Calculated properties

According to r²SCAN+U, a (100)-oriented orthorhombic dysprosium cobaltate surface in Pnma (spin-restricted) has a surface energy of 1.9 J m-2.
At the r²SCAN+rVV10 level, orthorhombic CsYbGaS3 in Cmcm shows a V_zz at the Cs nucleus of 5.67 ×10²¹ V/m², a η of the EFG at Cs of 0.66, a Cs quadrupolar coupling constant C_Q (absolute value) of 0.470 MHz, a highest Cs NQR frequency of 0.096 MHz, a V_zz at the Ga nucleus of -7.44 ×10²¹ V/m² and a η of the EFG at Ga of 0.64.
According to r2SCAN, orthorhombic Mg8IrIn2 in Immm has an Ir 5d orbital occupancy per atom of 8.8, a centroid of the occupied Ir 5d PDOS (E_F = 0) of -2.27 eV, an In 5s orbital occupancy per atom of 1.7, a centroid of the occupied In 5s PDOS (E_F = 0) of -5.77 eV, an In 5p orbital occupancy per atom of 3.8 and a centroid of the occupied In 5p PDOS (E_F = 0) of -2.35 eV.
At the r2SCAN level, trigonal CaBeO2 in P3_121 shows a volumetric mass density of 3.21 g cm⁻³, a ΔE vs. competing phases of 33 meV/atom and a cohesive energy per atom of 5.94 eV/atom.
At the HSE06 level, a (100)-oriented cubic perovskite strontium zirconium oxide surface (outermost layer ZrO2, subsurface SrO, from the bulk band edges) shows a VBM depth below vacuum of 5.5 eV.
According to r²SCAN shifted to the HSE06 gap, monoclinic Na5SnAs3 in P2_1/c has a calculated absorption edge offset above E_g of 0.14 eV, a photon energy at which the direct absorption coefficient reaches 10 μm⁻¹ of 1.82 eV, a direct optical absorption coefficient α at λ = 589 nm of 18 per μm and a η_max of an ideal 0.5 μm thick solar cell (direct transitions only) of 28.9 %.
At the r²SCAN+U level, monoclinic Zn2WO4 in C2/c (temperature: 300 K) shows an ω at 50% κ_ph accumulation of 49 cm^-1 and an ω at 90% κ_ph accumulation of 331 cm^-1.
According to r²SCAN+U, monoclinic KV6O11 in P2_1 has a magnetisation μ_0M of 0.55 T.
According to LDA, TiSe2 in R3m has a volume of 20 Å3/atom. When TiSe2 (P-3m1) is measured, the volume is 21.80 Å³/atom (diffraction).
At the PBEsol level, orthorhombic Cd2HgZnSTe3 in Amm2 shows a formation enthalpy of -0.3 eV/atom.
At the HSE06 level, Al8As5Sb3 in R3m shows a calculated minimum direct band gap of 1.314 eV.
At the r2SCAN level, B2 YAu in Pm-3m shows a formation enthalpy of -0.9 eV/atom.
At the r2SCAN level, rhombohedral ScPtAl4Ge2 in R-3m shows a volume of 19 Å3/atom.
At the r²SCAN+U level, rhombohedral TiW(PO4)3 in R3c shows an energy above the convex hull of 7 meV/atom and a volumetric mass density of 3.71 g cm⁻³.
At the r2SCAN level, Ti5Co4Ni in P4/mmm shows a maximum local spin magnetic moment μ_spin within a sphere of 1.45 Bohr magnetons.
At the r²SCAN + SOC level, positive charge carriers (holes) in tetragonal lanthanum orthotantalate in I4_1/a shows a Seebeck coefficient at 600 K and a carrier concentration of 1e+18 cm⁻³ of 832 μV/K, a Seebeck coefficient at 600 K and a carrier concentration of 1e+19 cm⁻³ of 634 μV/K, a Seebeck coefficient at 600 K and a carrier concentration of 1e+20 cm⁻³ of 435 μV/K and a Seebeck coefficient at 600 K and a carrier concentration of 1e+21 cm⁻³ of 237 μV/K.